antifluorite rubidium telluride
functional: HSE
optical permittivity ε_opt: 3.18
optical refractive index: 1.78
birefringence: 0.000
R (below Eg): 0.079
electronic polarisability: 15.3 Å³ per formula unit

barium chromate(V) (R-3m), on the r2SCAN+U structure
functional: r2SCAN+U with independent particles and HSE06's gap
optical permittivity ε_opt: 4.04

calcium hydrogen difluoride (Fddd)
functional: r²SCAN
optical permittivity ε_opt: 2.00
ε_ion: 8.04
optical refractive index: 1.42
birefringence: 0.069
R (below Eg): 0.030
electronic polarisability: 4.41 Å³ per formula unit

GeV4S8 (F-43m)
functional: r2SCAN+U and PBEsol+U
optical permittivity ε_opt: 12.3
ε_ion: 2.01
optical refractive index: 3.51
birefringence: 0.137
R (below Eg): 0.310
electronic polarisability: 45.6 Å³ per formula unit
observed: electronic permittivity = 12.6 (cubic lacunar spinel, single crystal, 100 K, infrared reflectivity)